Compound & Symmetry & System & Theory & Remark & Result & observed \\
\hline
In2MnLiBr5 & Cmc21 & - & r2SCAN+U+rVV10 & - & hole effective mass along the c axis 0.58 m_0; hole mass along the a-axis 0.73 m_0; mh* (∥ b) 12 m_0 & - \\
In3PtLa3Ge2 & P-62m & - & r2SCAN & - & real relative permittivity (n² − k²) at 633 nm 3.7; imaginary dielectric function ε2(633 nm) 27 & - \\
Ga3Ba2Si2 & C2/m & - & r2SCAN & - & occupation n_5p per Ba atom 5.9; barium 5p band centre (filled states only, Fermi level at zero) -13.72 eV; occupation n_4s per Ga atom 1.3; gallium 4s band centre (filled states only, Fermi level at zero) -6.02 eV; occupation n_4p per Ga atom 2.3; gallium 4p band centre (filled states only, Fermi level at zero) -3.11 eV & - \\
Sn7Rh2Sr3 & Cmmm & - & r2SCAN & - & plasma frequency 3.73 eV; root mean square (RMS) electron velocity on the Fermi surface 5.34 ×10⁵ m/s; λ × ρ0 19.8 ×10⁻¹⁶ Ω m²; ωp,min 2.19 eV; highest plasma frequency ωp in any direction 4.37 eV; resistivity scaling figure of merit ρλ for the best axis 15.0 ×10⁻¹⁶ Ω m² & - \\
a-Si0.64Zr0.17Ca0.1Al0.09O1.172N0.456 & - & - & r2SCAN+rVV10 & a learned potential made the glass & electronic contribution to the dielectric constant 3.17; relative permittivity εr (static) 9.41 & - \\
Nb2ZrZnO8 & P2 & Nb-on-Zr antisite & r2SCAN with HSE06 band edges & - & number of unpaired electrons per defect of charge +1 0.00; number of unpaired electrons per defect of charge 0 1; number of unpaired electrons per defect of charge -1 2 & - \\
Cr6YGe6 & Amm2 & Cr–Ge exchange defect, charge: 0 & r2SCAN & - & formation energy of a pair of neighbouring anti-site defects 1.95 eV & - \\
Al12Mn7 & P-1 & - & r2SCAN & - & second-order elastic constant C44 79.4 GPa; second-order elastic constant C55 71.7 GPa; second-order elastic constant C66 80.9 GPa; second-order elastic constant C14 0.2 GPa; second-order elastic constant C15 -9.6 GPa; second-order elastic constant C16 3.0 GPa & - \\
YMnO3 & P63cm & at 600 K & r2SCAN+U & - & wavenumber below which modes carry 50% of the heat in a polycrystal with 100 nm grains 75 cm^-1; wavenumber below which modes carry 90% of the heat in a polycrystal with 100 nm grains 216 cm^-1 & - \\
marcasite-type RuAs2 & Pnnm & - & HSEsol & - & ΔHf -0.63 eV atom⁻¹ & - \\
Ga3AlO6 & P-1 & - & r2SCAN & - & specific heat c at T = 300 K 0.537 J g⁻¹ K⁻¹ & - \\
GaCsSe2 & C2/c & - & HSE06 & - & calculated minimum direct band gap 3.541 eV; direction-averaged hole mass mh (harmonic mean) 1.390 m_0 & - \\
Mn5Ir & Cmmm & - & r2SCAN & - & ΔHf -0.23 eV atom⁻¹ & - \\
CrCs2S3 & Cmce & - & r2SCAN+rVV10 & - & nearest-neighbour bond length d(Cr–S) 2.13 Å; nearest-neighbour bond length d(Cs–S) 3.40 Å & - \\
ordered InSe0.5S0.5 & P3m1 & - & HSE06 & - & calculated VBM–CBM gap 0.96 eV & - \\
MnAg2SiSe4 & Pc & - & r2SCAN & - & atomic volume 24.9 A^3/atom & - \\
InBiS3(0 0 1) slab & Pnma & d_slab = 13.0 Å & HSE06 & - & calculated minimum direct band gap 2.710 eV & InBiS3 (Pnma): band gap 1.3 eV (film, 500 nm, optical absorption) \\
Bi3BaO4SeI & Pm & - & r2SCAN & - & atomic volume 22.6 A^3/atom & - \\
In0.631Al0.369P & F-43m & random mixed crystal & r2SCAN+rVV10 & - & ΔH_mix 9.9 meV per atom; regular-solution interaction parameter 0.085 eV per shared site; mass density 4.01 g/cm³; departure of the cell volume from Vegard's law (positive if larger) -0.4 % & - \\
film of monoclinic MnPS3(001) on orthorhombic ZnSiN2(100) & - & - & r2SCAN+rVV10 & - & W_sep 0.453 J/m^2; minimum interfacial distance 2.94 Å; potential step due to the interface dipole -0.158 eV & - \\
Pd6MnV2 & C2/m & - & r2SCAN & - & nearest-neighbour bond length d(Mn–Pd) 2.65 Å; nearest-neighbour bond length d(V–Pd) 2.67 Å & - \\
orthorhombic BeSiN2 & - & - & r2SCAN & - & ΔHf -1.40 eV atom⁻¹ & - \\
1L α-In2Se3 (octahedral In down) contacted by Sb(0001) & - & - & r2SCAN+rVV10 & - & energy per unit area to separate the interface into unrelaxed slabs 0.306 J/m^2; monolayer–substrate separation 3.322 Å; contact work function 4.076 eV; change in vacuum level upon adsorption of the 2D material -0.297 eV & - \\
1L GeSe contacted by Cd(0001) & - & - & r2SCAN+rVV10 with HSE06 band edges & this method failed a lab check: a barrier's change between two contacts, against spectra & ΦBn 0.662 eV; ΦBp 1.209 eV & - \\
SnRh3Sr3 & Cmcm & - & r2SCAN & - & width of the photon-energy range with hyperbolic dispersion 0.00 eV; mean imaginary part of the interband dielectric function from 800 to 2500 nm 26 & - \\
amorphous In70Ga30 oxide & - & - & r2SCAN+rVV10 & a learned potential made the glass; this method failed its lab check; its conductivities tend to be low & Allen–Feldman thermal conductivity κAF at T = 600 K 0.872 W m-1 K-1 & - \\
Al3Ag2Y3 & Cmcm & - & r2SCAN & - & absorption cross section per unit volume of a small sphere in water from 400 to 700 nm 25 μm²/μm³; absorption cross section per unit volume of a small sphere in water from 700 to 1350 nm 6.3 μm²/μm³ & - \\
bixbyite In2O3 & - & In-site vacancy & HSE06 & v_In(+2) can rearrange into a lower defect; the host may rearrange around v_In(+2); the host may rearrange around v_In(+1) & (+2/+1) level relative to the valence band maximum 0.56 eV; (+2/+1) level's depth below the conduction band minimum 2.04 eV & - \\
SnIr5Zr2 & Pbam & - & r2SCAN & - & ħω_p (intraband, unscreened) 2.66 eV; smallest eigenvalue of the unscreened plasma frequency tensor 1.93 eV; lowest plasmon energy ħω_pl 13.92 eV; fraction of incident sunlight absorbed by an opaque specimen 45 %; VLT (10 nm film) 14 %; width of the photon-energy range with hyperbolic dispersion 0.00 eV & - \\
Y2Pt2In3 & C2/m & - & HISS & - & N(E) within ~0.4 eV of EF 0.486 states/eV per atom & - \\
B7N4As3 & I-4m2 & - & GFN1-xTB (tight binding) & - & min. optical phonon freq. at Γ (imag. as negative) 120.7 cm^-1 & - \\
InP & - & vacancy-assisted diffusion of substitutional Se on P sites, zinc-blende, neutral & RPA+ on r2SCAN's orbitals & r2SCAN's gap at that k-point is only 0.40 eV in one structure, and the RPA is unsure at small gaps; this method missed its lab check & barrier to long-range migration in 3D 2.23 eV & - \\